BaAsS2 [P21/c, monoclinic] by r2SCAN+rVV10 -> elastic tensor component C44 19.2 GPa, elastic tensor component C55 15.4 GPa, elastic tensor component C66 16.5 GPa, elastic tensor component C15 7.2 GPa, elastic tensor component C25 0.3 GPa, elastic tensor component C35 -5.0 GPa
BaFe2(P2O7)F2 [Pmmn, orthorhombic] by r2SCAN+U and HSE06 -> wavenumber of the most intense infrared band 1118 cm^-1, maximum IR mode intensity 1791 km/mol, ΣI_IR 8117 km/mol, highest polar LO phonon frequency 1209 cm^-1
LaAgIn6 [Cmmm, orthorhombic] by r2SCAN meta-GGA -> 400–700 nm absorption cross section per volume of a sphere in water in the small-particle limit 12 μm²/μm³, 700–1350 nm absorption cross section per volume of a sphere in water in the small-particle limit 2.4 μm²/μm³
BeZnTe2 [I-42d, tetragonal] by DFT-LDA -> average electron effective mass 0.35 m0
YHf3Ir2 [Pmc21, orthorhombic] by r2SCAN meta-GGA -> minimum hafnium–iridium bond distance d_min 2.63 Å, minimum yttrium–iridium bond distance d_min 2.79 Å
Hg2CdF8 [P-1] by r2SCAN+rVV10 -> volume per atom 14.4 A^3/atom
Zr2VPtN [P4/mmm] by r2SCAN meta-GGA -> lightness in the CIE L*a*b* color space 77, color coordinate a* -2, b* (CIELAB color) 1, colour coordinate C* (CIELAB) 2
Ga3Ge [P4/mmm] by r2SCAN meta-GGA (remark: elastically unstable) -> elastic tensor component C11 84.2 GPa, elastic tensor component C12 29.7 GPa, elastic tensor component C13 55.5 GPa, elastic tensor component C33 94.2 GPa, elastic tensor component C44 -12.6 GPa, elastic tensor component C66 1.5 GPa
Fm-3m ThSe(100) on Pm-3m SrTiO3(100) by r2SCAN+rVV10 (remark: this method failed a lab check: work of separation) -> ideal work of separation (W_sep) 1.89 J m-2
tetragonal FeSe by revTPSS -> vL 2.87 km s⁻¹, shear-wave speed 1.84 km s⁻¹, Debye characteristic temperature 191 K; vs experiment: Debye temperature = 200 K (roughly, from the speeds of sound, on a single crystal)
TaAg6Sb [P4/mmm] by r2SCAN meta-GGA -> density of electronic states g(E) within roughly 0.2 eV on either side of the Fermi level 0.560 states/eV per atom, shear modulus (VRH average) 22.69 GPa, Young's modulus E in the Hill approximation 63.56 GPa, elastic stiffness coefficient c11 140.4 GPa, elastic stiffness coefficient c12 81.31 GPa, elastic stiffness coefficient c13 101.7 GPa
Au (100)/CsF (100) interface by r2SCAN+rVV10 with HSE06 band edges (remark: this method failed a lab check: a barrier's change between two metals on one substrate) -> n-type Schottky barrier height 5.17 eV, p-type Schottky barrier height 2.17 eV